First-principles data

| compound | space group | case | theory | remark | result | experiment |
|---|---|---|---|---|---|---|
| Nb2SiTe4 | P21/c | interstitial H, in the growth that favours it most | r2SCAN+rVV10 with HSE06 band edges | - | E_f(q = +1, E_F = E_VBM) 1.31 eV; E_f(q = 0, E_F = E_VBM) 1.47 eV; E_f(q = -1, E_F = E_VBM) 1.98 eV | - |
| ZrSc | Pmma | superlattice with 3/3 periodicity | r²SCAN | doubtful | λ_ep 0.506; 300 K electron mean free path 1.926 nm | - |
| SrCu₂O₃ | Cmmm | - | r²SCAN | - | ∂P_a/∂T at constant strain at 300 K 3.5 MPa/K; ∂P_b/∂T at constant strain at 300 K 2.9 MPa/K; thermal pressure slope ∂P_th/∂T along c at 300 K 2.9 MPa/K | - |
| Bi2Ge2Te5 | R3m | - | r2SCAN+rVV10 | without LO-TO splitting | highest-frequency Γ mode without LO–TO splitting 182 1/cm | - |
| AgCuMnSiTe₄ | I4̄ | - | GGA-PBEsol | - | heat of formation -0.01 eV atom⁻¹ | - |
| ScPS | P4/nmm | - | r²SCAN | - | density of states at the Fermi level 0.087 per eV per atom | - |
| Li2TiCl6 | P-31m | - | r2SCAN-L | doubtful | effective mass of electrons 4.48 m_e | - |
| amorphous Si0.9Al0.1O1.67N0.19 on 4H-SiC | - | - | r2SCAN with hybrid band edges | a learned potential made the glass | valence band offset (barrier for holes from the semiconductor into the insulator) 2.224 eV | - |
| ordered WSe₀.₂₅Te₁.₇₅ | Pm | - | rev-vdW-DF2 | doubtful | effective mass of electrons 0.46 m_e | - |
| B2 ScIr | Pm-3m | electrons | r2SCAN+SOC | The undoped crystal's own electrons and holes change the coefficient by 10 μV/K or more up to 10²¹ per cm³ at 300 K, up to 10²¹ at 600 K and up to 10²¹ at 900 K, and the second set's often at heavier doping and lower temperature too. Those values, of which some even have their sign reversed, hang on the overlap, and on giving electrons and holes the same relaxation time. HSE06 gives these bands no gap | 900 K Seebeck coefficient when doped to 1e+18 carriers per cubic centimeter -13 uV/K; 900 K Seebeck coefficient when doped to 1e+19 carriers per cubic centimeter -13 uV/K; 900 K Seebeck coefficient when doped to 1e+20 carriers per cubic centimeter -17 uV/K; 900 K Seebeck coefficient when doped to 1e+21 carriers per cubic centimeter -54 uV/K | - |
| stannite Cu₂HgSnSe₄ | I4̄2m | Mn substituting for Cu, substitution level 1/8 | optPBE-vdW | doubtful: the moment doesn't fit the electron count, so bands are partly filled on this k-mesh | net spin magnetic moment per cell 4.37 μB; max. atomic spin moment m_s 4.093 μB | - |
| WCoB | Pnma | electrons | r2SCAN+SOC | The undoped crystal's own electrons and holes change the coefficient by 10 μV/K or more up to 10²¹ per cm³ at 300 K, up to 10²¹ at 600 K and up to 10²¹ at 900 K, and the second set's often at heavier doping and lower temperature too. Those values hang on the overlap, and on giving electrons and holes the same relaxation time. r2SCAN can close a real gap. HSE06 gives these bands no gap | (S²σ/τ)_max at T = 300 K 0.56 ×10¹⁰ W/(m K² s); (S²σ/τ)_max at T = 600 K 2.5 ×10¹⁰ W/(m K² s); (S²σ/τ)_max at T = 900 K 3.6 ×10¹⁰ W/(m K² s) | - |
| ZnSc₅S₈ | F4̄3m | - | r²SCAN | - | rigidity modulus 27.0 GPa; Young's modulus 72.8 GPa; Poisson ratio 0.35; ρ 3.04 g/cm3; bulk modulus of elasticity 80.7 GPa; elastic anisotropy (universal index) 0.54 | - |
| Sr₂MgAu₄Al₃ | P4̄m2 | - | r²SCAN | - | average volume of strontium atoms by Bader partitioning 19.1 Å³; average volume of magnesium atoms by Bader partitioning 7.0 Å³; average volume of gold atoms by Bader partitioning 35.2 Å³; average volume of aluminum atoms by Bader partitioning 10.9 Å³ | - |
| RbPrS₂ | R3̄m | p-type carriers | r2SCAN+SOC | - | (S²σ/τ)_max at T = 300 K 7.2 ×10¹⁰ W/(m K² s); (S²σ/τ)_max at T = 600 K 27 ×10¹⁰ W/(m K² s); (S²σ/τ)_max at T = 900 K 46 ×10¹⁰ W/(m K² s) | - |
| alpha′H-Ca₂SiO₄ | - | - | r²SCAN | - | rigidity modulus 47.0 GPa; Young's modulus 123 GPa; Poisson ratio 0.31; ρ 3.15 g/cm3; bulk modulus of elasticity 109 GPa; elastic anisotropy (universal index) 0.20 | density = 2.969 g/cm³ (olivine, X-ray cell); Ca2SiO4 (P21/c): bulk modulus = 103 GPa (powder); Ca2SiO4 (phase not stated): Young's modulus = 140 GPa |
| KPuTiO5 | C2/c | - | r²SCAN | - | J_s 0.27 T | - |
| TaRh₂B₄ | Immm | -0.75% [001] uniaxial strain | SevenNet-0 (machine-learned potential) | doubtful: it relaxed to a cell whose proportions differ from the given one's by over 8% | total energy per atom referenced to zero strain 0.306 meV per atom; uniaxial stress (tension positive) -1.358 GPa | - |
| chalcopyrite CuInSe₂ | - | Se on the In site, at the allowed chemical potentials that minimize its formation energy | r2SCAN with HSE06 band edges | - | E_f(q = +1, E_F = E_VBM) 0.94 eV; E_f(q = 0, E_F = E_VBM) 1.34 eV; E_f(q = -1, E_F = E_VBM) 2.01 eV; E_f(q = -2, E_F = E_VBM) 3.22 eV | - |
| ZrSn₃F₁₀ | Cmcm | 119Sn nuclear gamma resonance (NGR) spectrum | r²SCAN | - | mean isomer shift δ with respect to CaSnO₃ or SnO₂ 4.23 mm/s | - |
| PbGdCuSe₃ | Cmcm | - | r2SCAN+rVV10 | - | calculated bandgap 1.51 eV | - |
| WNbSe₂S₂ | P6̄m2 | superlattice with 2/2 periodicity | GFN1-xTB (tight binding) | doubtful: it relaxed to a cell whose proportions differ from the given one's by over 8% | density of electronic states g(E) within roughly 0.4 eV on either side of the Fermi level 0.637 states/eV per atom; ω_max(Γ) of the simulation cell 349.8 1/cm | - |
| KAcSeS | R3m | - | r2SCAN+rVV10 | - | formation energy relative to the convex hull 3 meV per atom; cohesive energy (E_coh) 4.78 eV atom⁻¹; ρ 4.85 g/cm3; formation energy E_f calculated with spin–orbit coupling (SOC) -2.139 eV atom⁻¹ | - |
| Er₂Sn₂O₇ pyrochlore | - | - | HSE | - | optical dielectric constant 3.83; refraction index 1.96; n_max − n_min 0.000; R (below E_g) 0.105; α_e 16.0 Å³ per formula unit | - |